Pd4S (P-421c): theory against experiment

Lattice constant c: expt.: 5.59 Å (tetragonal, Pd4Se type) | calculated: GGA-PBEsol 5.544 Å; GGA-PBE 5.655 Å; r²SCAN 5.616 Å; DFT-LDA 5.495 Å
Heat capacity at 300 K: expt.: 120 J/(mol K) (heat capacity, 298.15 K, adiabatic calorimetry) | calculated: r²SCAN 125 J/(K mol Pd4S)
Density: expt.: 10.27 g/cm³ (single crystal, 298 K) | calculated: revTPSS 10.51 g/cm³; GGA-PBE 10.01 g/cm³; DFT-LDA 10.77 g/cm³; OFR2 10.4 g/cm³; GGA-PBEsol 10.54 g/cm³; r²SCAN 10.2 g/cm³; r2SCAN+rVV10 10.35 g/cm³